First-principles data

Task: estimate the MEAM (force field) result for 6H-SiC in P63mc (started as P63mc).
Answer: volume per atom 10 Å^3/atom
In experiments on it, the volume is 10.36 Å³/atom (6-layer polytype, diffraction).

Task: estimate the LDA result for indium(III) phosphide (+0.75% uniaxial strain along [001]).
Answer: volume per atom 25 Å^3/atom
In the lab, unstrained InP (F-43m) shows a volume of 25.41 Å³/atom (diffraction).

Task: estimate the r2SCAN result for the V-Mn-Co-Al compound VMnCoAl in P42/mmc.
Answer: volume per atom 12 Å^3/atom

Task: estimate the r2SCAN result for MoNiB2 in Amm2.
Answer: volume per atom 9 Å^3/atom

Task: estimate the r2SCAN result for Li7Sc2U2N8 (lithium scandium uranium nitride) in I4/mmm.
Answer: volume per atom 14 Å^3/atom

Task: estimate the PBE+D3(BJ) result for antifluorite Na2Se in Fm-3m (+0.5% biaxial strain in the (111) plane).
Answer: volume per atom 25 Å^3/atom
When unstrained Na2Se (Fm-3m) is measured, the volume is 26.31 Å³/atom (diffraction).

Task: estimate the PBEsol result for ordered Hf0.5Zr0.5O2 in Cmmm.
Answer: volume per atom 13 Å^3/atom

Q: What does r2SCAN+rVV10 give for GeSiH in P-3m1?
A: The volume per atom is 17 Å^3/atom.